Calculated properties

* yttrium nickel boride (YNi4B) (P6/mmm): r2SCAN meta-GGA electrical resistivity at 300 K 18.0 μΩ-cm
* Sr-Pt-Cu compound Sr2Pt2Cu (Immm): PBEsol with spin–orbit coupling electrical resistivity at 300 K 17.0 μΩ-cm
* Ti2Hf2CN3 (Imm2), on the lattice of Ti2Nb2CN3: r2SCAN meta-GGA electrical resistivity at 300 K 16.3 μΩ-cm
* Sc4SnN2S (P-6m2): DFT (PBEsol) electrical resistivity at 300 K 19.2 μΩ-cm
* Sn4As3 (R-3m): PBEsol with spin–orbit coupling electrical resistivity at 300 K 18.0 μΩ-cm; vs observed: resistivity 34 μΩ cm (single crystal, in the basal plane, 300 K, four-probe)
* zirconium palladium nitride (Zr2PdN) (R-3m), on the lattice of Ti2PdN: r2SCAN meta-GGA electrical resistivity at 300 K 26.2 μΩ-cm
* Hf-V-W compound HfV5W2 (I4/mmm): r2SCAN meta-GGA electrical resistivity at 300 K 25.4 μΩ-cm
* copper germanide (Cu5Ge) (R32): r2SCAN meta-GGA electrical resistivity at 300 K 9.1 μΩ-cm
* Y2Pd2Al (Immm): r2SCAN meta-GGA electrical resistivity at 300 K 28.3 μΩ-cm
* Ti-Pt-Au-Cu compound TiPtAuCu (I-4m2): DFT (PBEsol) (remark: doubtful) electrical resistivity at 300 K 56.0 μΩ-cm
* titanium niobium phosphide (TiNbP2) (P-3m1): DFT (PBEsol) electrical resistivity at 300 K 27.7 μΩ-cm
* Ti-Nb-Ir compound Ti2NbIr (P42/mmc): r2SCAN meta-GGA electrical resistivity at 300 K 76.6 μΩ-cm
* V4GePN2 (P-6m2): DFT (PBEsol) electrical resistivity at 300 K 31.8 μΩ-cm
* barium lanthanum copper germanide (BaLaCu2Ge2) (P-3m1): DFT (PBEsol) electrical resistivity at 300 K 41.2 μΩ-cm
* Ta-W compound Ta3W5 (Im-3m): DFT (PBEsol) electrical resistivity at 300 K 3.7 μΩ-cm
* rhodium boride (RhB) (P63/mmc): r2SCAN meta-GGA electrical resistivity at 300 K 7.4 μΩ-cm
* scandium arsenide (Sc3As2) (Pnma): r2SCAN meta-GGA electrical resistivity at 300 K 89.0 μΩ-cm
* Sc-Cu compound Sc4Cu3 (R-3m): DFT (PBEsol) electrical resistivity at 300 K 53.5 μΩ-cm
* scandium platinum silicide (ScPt2Si2) (C2/m): r2SCAN meta-GGA electrical resistivity at 300 K 17.8 μΩ-cm
* palladium indium sulfide (Pd5InS) (P4/mmm): r2SCAN meta-GGA electrical resistivity at 300 K 41.0 μΩ-cm
* holmium rhodium germanide (Ho4Rh7Ge6) (Im-3m): r2SCAN meta-GGA electrical resistivity at 300 K 51.0 μΩ-cm
* Sc-Zr-Cu-Ga compound ScZrCu2Ga2 (P-6m2), on the lattice of YZrCu2Ga2: r2SCAN meta-GGA electrical resistivity at 300 K 85.4 μΩ-cm
* Mg-Au-Al compound Mg3Au4Al (P4/mmm): r2SCAN meta-GGA electrical resistivity at 300 K 9.2 μΩ-cm
* Co-Al compound Co2Al9 (P21/c): r2SCAN meta-GGA electrical resistivity at 300 K 28.0 μΩ-cm
* Sr-Au-In compound SrAuIn3 (I4mm): r2SCAN meta-GGA electrical resistivity at 300 K 15.0 μΩ-cm
* calcium copper aluminum germanide (Ca3CuAl3Ge2) (P-62m): DFT (PBEsol) electrical resistivity at 300 K 30.4 μΩ-cm
* W2C (P-31m): PBEsol with spin–orbit coupling electrical resistivity at 300 K 50.0 μΩ-cm; vs observed: W2C (Fe2N type, P63/mmc): resistivity 81 μΩ cm
* Nb2SiC (P63/mmc): DFT (PBEsol) electrical resistivity at 300 K 16.8 μΩ-cm
* Li3B2C6 (Fmm2): r2SCAN meta-GGA electrical resistivity at 300 K 8.1 μΩ-cm
* gold cadmium silicide (Au5CdSi) (P4/mmm): r2SCAN meta-GGA electrical resistivity at 300 K 11.1 μΩ-cm
* WMoSi2 (P21/m): DFT (PBEsol) (remark: doubtful) electrical resistivity at 300 K 27.7 μΩ-cm
* Hf2SnC MAX phase: r2SCAN meta-GGA electrical resistivity at 300 K 15.5 μΩ-cm